Computed values

compound & space group & system & functional & result & experiment \\
\hline
MgZnAl$_{2}$ & I$\bar{4}$m2 & - & r2SCAN & spectral width of the indefinite-permittivity range 0.00 eV; interband ε$_{2}$ averaged over 800–2500 nm 54 & - \\
ZnSnSb2 & I-42d & - & HISS & computed band gap 0.91 eV & band gap 0.4 eV \\
calcium chloride (CaCl$_{2}$) & Pbcn & - & diffusion Monte Carlo on cohesion (with LDA's fixed nodes) & diffusion Monte Carlo cohesive energy 4.30 eV/atom & CaCl2 (Pnnm): cohesive energy 1217.4 kJ/mol (298.15 K, enthalpy of atomisation at 298 K) \\
Y$_{2}$Ir$_{3}$Al (0001) & R$\bar{3}$m & top layer half a layer of Al, then Y & r2SCAN & surface energy 1.91 J/m2 & - \\
C10H11ClO3 & Cc & - & HSE06 & computed E$_{g}$^dir 5.09 eV; computed band gap in the presence of spin-orbit coupling 5.05 eV & - \\
HgZnSeS & R3m & - & r2SCAN+rVV10 & atomic volume 23.9 Å^3/atom & - \\
Nb$_{2}$CS$_{2}$–ML antimonene interface & - & - & r2SCAN+rVV10 & unrelaxed W$_{sep}$ 0.302 J/m2; interlayer distance 3.261 Å; work function Φ of the contact 5.949 eV; shift of the vacuum level caused by the 2D overlayer -0.903 eV & - \\
LuBiO$_{4}$ & P2/c & - & r2SCAN & average Bader charge of Lu 2.27 e; average Bader charge of Bi 2.55 e; average Bader charge of O -1.21 e & - \\